Simulation summary

Calculations on nickel platinum oxide (NiPtO3) [No. 12] with r2SCAN+U yield a cell volume per atom of 12 Å^3/atom. Calculations on Na2(IO3)(OH) [No. 31] with r2SCAN yield a cell volume per atom of 13 Å^3/atom. Calculations on the Mg-Hf-Rh compound Mg3HfRh4 [No. 166] with r2SCAN yield a cell volume per atom of 15 Å^3/atom. Calculations on Mo3SnS7Te [P3m1] (+0.5% uniaxial strain along [1-100]) with rVV10 yield a cell volume per atom of 21 Å^3/atom. Experimentally, Na3Ca3AlSb4 (P63mc) has a volume of 30.01 Å³/atom (200 K, diffraction). With r2SCAN+rVV10, we obtain for sodium calcium aluminum antimonide (Na3Ca3AlSb4) [No. 186] a cell volume per atom of 30 Å^3/atom. Calculations on aluminum titanium oxide (AlTiO3) [No. 5] with r2SCAN+U yield a cell volume per atom of 10 Å^3/atom. With LDA, we obtain for lithium lutetium sulfide (LiLuS2) [No. 166] ((0001)-plane biaxial strain: -4.5%) a cell volume per atom of 17 Å^3/atom. Calculations on mercury zinc selenide (HgZnSe2) [No. 8] with PET-MAD-S 1.6 (machine-learned potential) yield a cell volume per atom of 26 Å^3/atom.